First-principles data

r2SCAN meta-GGA predicts that ScMo<sub>2</sub>O<sub>7</sub>F in P2/c (at 300 K) has a lattice heat conductivity of 5.1 W m-1 K-1, a lattice thermal conductivity without isotope scattering of 5.2 W m-1 K-1, a lattice thermal conductivity of a polycrystal with 100 nm grains of 4.0 W m-1 K-1, a lattice thermal diffusivity of 2.2 mm²/s, an isochoric heat capacity per unit volume of 2.34 MJ/(m³ K) and a heat-capacity-weighted anharmonic linewidth-to-frequency ratio in percent of 2.1.
r2SCAN meta-GGA predicts that Y<sub>3</sub>InO<sub>6</sub> in Cmc2<sub>1</sub> (at 600 K) has a lattice heat conductivity of 2.0 W m-1 K-1, a lattice thermal conductivity without isotope scattering of 2.0 W m-1 K-1, a lattice thermal conductivity of a polycrystal with 100 nm grains of 1.8 W m-1 K-1, a lattice thermal diffusivity of 0.69 mm²/s, an isochoric heat capacity per unit volume of 2.84 MJ/(m³ K) and a heat-capacity-weighted anharmonic linewidth-to-frequency ratio in percent of 4.8.
r2SCAN meta-GGA gives YVO<sub>4</sub> in I4<sub>1</sub>/amd (at 300 K) a lattice heat conductivity of 9.2 W m-1 K-1, a lattice thermal conductivity without isotope scattering of 9.3 W m-1 K-1, a lattice thermal conductivity of a polycrystal with 100 nm grains of 6.7 W m-1 K-1, a lattice thermal diffusivity of 4.0 mm²/s, an isochoric heat capacity per unit volume of 2.31 MJ/(m³ K) and a heat-capacity-weighted anharmonic linewidth-to-frequency ratio in percent of 1.9. When YVO4 (I41/amd) is measured, the thermal conductivity is 12.1 W/(m K) (along c, 295 K, quasi-one-dimensional flash method).
r2SCAN meta-GGA gives Ag<sub>2</sub>Al<sub>2</sub>Se<sub>3</sub>S in C2 (at 300 K) a lattice heat conductivity of 0.66 W m-1 K-1, a lattice thermal conductivity without isotope scattering of 0.66 W m-1 K-1, a lattice thermal conductivity of a polycrystal with 100 nm grains of 0.58 W m-1 K-1, a lattice thermal diffusivity of 0.41 mm²/s, an isochoric heat capacity per unit volume of 1.60 MJ/(m³ K) and a heat-capacity-weighted anharmonic linewidth-to-frequency ratio in percent of 4.6.
r2SCAN meta-GGA predicts that RbPdAlF<sub>6</sub> in Pnma (at 300 K) has a lattice heat conductivity of 1.1 W m-1 K-1, a lattice thermal conductivity without isotope scattering of 1.1 W m-1 K-1, a lattice thermal conductivity of a polycrystal with 100 nm grains of 1.1 W m-1 K-1, a lattice thermal diffusivity of 0.46 mm²/s, an isochoric heat capacity per unit volume of 2.38 MJ/(m³ K) and a heat-capacity-weighted anharmonic linewidth-to-frequency ratio in percent of 5.7.
r2SCAN meta-GGA gives kotoite-type Mg<sub>3</sub>(BO<sub>3</sub>)<sub>2</sub> (at 300 K) a phonon thermal conductivity along the a axis of 14 W m-1 K-1, a phonon thermal conductivity along b of 12 W m-1 K-1 and a lattice thermal conductivity along the c axis of 10 W m-1 K-1.
r2SCAN meta-GGA predicts that Zr<sub>2</sub>Pd<sub>2</sub>GaSb in I-42d (at 300 K) has a lattice heat conductivity of 12 W m-1 K-1, a lattice thermal conductivity without isotope scattering of 12 W m-1 K-1, a lattice thermal conductivity of a polycrystal with 100 nm grains of 6.5 W m-1 K-1, a lattice thermal diffusivity of 6.0 mm²/s, an isochoric heat capacity per unit volume of 1.93 MJ/(m³ K) and a heat-capacity-weighted anharmonic linewidth-to-frequency ratio in percent of 0.41.
r2SCAN meta-GGA gives α-SrUO<sub>4</sub> (at 600 K) a lattice heat conductivity of 4.2 W m-1 K-1, a lattice thermal conductivity without isotope scattering of 4.3 W m-1 K-1, a lattice thermal conductivity of a polycrystal with 100 nm grains of 3.5 W m-1 K-1, a lattice thermal diffusivity of 1.5 mm²/s, an isochoric heat capacity per unit volume of 2.84 MJ/(m³ K) and a heat-capacity-weighted anharmonic linewidth-to-frequency ratio in percent of 4.1.
r2SCAN meta-GGA predicts that YMgAlS<sub>4</sub> in Imma (at 600 K) has a lattice heat conductivity of 3.2 W m-1 K-1, a lattice thermal conductivity without isotope scattering of 3.2 W m-1 K-1, a lattice thermal conductivity of a polycrystal with 100 nm grains of 2.2 W m-1 K-1, a lattice thermal diffusivity of 1.7 mm²/s, an isochoric heat capacity per unit volume of 1.87 MJ/(m³ K) and a heat-capacity-weighted anharmonic linewidth-to-frequency ratio in percent of 4.2.
r2SCAN+U gives InCrVF<sub>6</sub> in P312 (at 300 K) a lattice heat conductivity of 1.4 W m-1 K-1, a lattice thermal conductivity without isotope scattering of 1.4 W m-1 K-1, a lattice thermal conductivity of a polycrystal with 100 nm grains of 1.3 W m-1 K-1, a lattice thermal diffusivity of 0.65 mm²/s, an isochoric heat capacity per unit volume of 2.15 MJ/(m³ K) and a heat-capacity-weighted anharmonic linewidth-to-frequency ratio in percent of 3.4.
r2SCAN meta-GGA gives ScAlO<sub>3</sub> perovskite (at 600 K) a lattice heat conductivity of 5.8 W m-1 K-1, a lattice thermal conductivity without isotope scattering of 5.8 W m-1 K-1, a lattice thermal conductivity of a polycrystal with 100 nm grains of 4.8 W m-1 K-1, a lattice thermal diffusivity of 1.4 mm²/s, an isochoric heat capacity per unit volume of 4.04 MJ/(m³ K) and a heat-capacity-weighted anharmonic linewidth-to-frequency ratio in percent of 2.9.
r2SCAN+rVV10 gives Nd<sub>4</sub>S<sub>3</sub>Br<sub>6</sub> in C2/c (at 300 K) a phonon thermal conductivity along the a axis of 0.52 W m-1 K-1, a phonon thermal conductivity along b of 0.52 W m-1 K-1 and a lattice thermal conductivity along the c axis of 0.82 W m-1 K-1.
r2SCAN meta-GGA gives GeSi<sub>2</sub>S<sub>6</sub> in C2/c (at 600 K) a lattice heat conductivity of 1.5 W m-1 K-1, a lattice thermal conductivity without isotope scattering of 1.5 W m-1 K-1, a lattice thermal conductivity of a polycrystal with 100 nm grains of 1.2 W m-1 K-1, a lattice thermal diffusivity of 0.87 mm²/s, an isochoric heat capacity per unit volume of 1.72 MJ/(m³ K) and a heat-capacity-weighted anharmonic linewidth-to-frequency ratio in percent of 3.7.
r2SCAN+U predicts that La2CrSbO7 in Imma (at 600 K) has a lattice heat conductivity of 2.2 W m-1 K-1, a lattice thermal conductivity without isotope scattering of 2.2 W m-1 K-1, a lattice thermal conductivity of a polycrystal with 100 nm grains of 1.9 W m-1 K-1, a lattice thermal diffusivity of 0.77 mm²/s, an isochoric heat capacity per unit volume of 2.91 MJ/(m³ K) and a heat-capacity-weighted anharmonic linewidth-to-frequency ratio in percent of 5.4.
r2SCAN meta-GGA predicts that MgZrPd<sub>2</sub>Sb<sub>2</sub> in I-42d (at 300 K) has a lattice heat conductivity of 8.0 W m-1 K-1, a lattice thermal conductivity without isotope scattering of 8.1 W m-1 K-1, a lattice thermal conductivity of a polycrystal with 100 nm grains of 4.4 W m-1 K-1, a lattice thermal diffusivity of 4.3 mm²/s, an isochoric heat capacity per unit volume of 1.86 MJ/(m³ K) and a heat-capacity-weighted anharmonic linewidth-to-frequency ratio in percent of 0.69.
r2SCAN+U gives GaVO<sub>3</sub> in Cmcm (at 300 K) a phonon thermal conductivity along the a axis of 30 W m-1 K-1, a phonon thermal conductivity along b of 12 W m-1 K-1 and a lattice thermal conductivity along the c axis of 18 W m-1 K-1.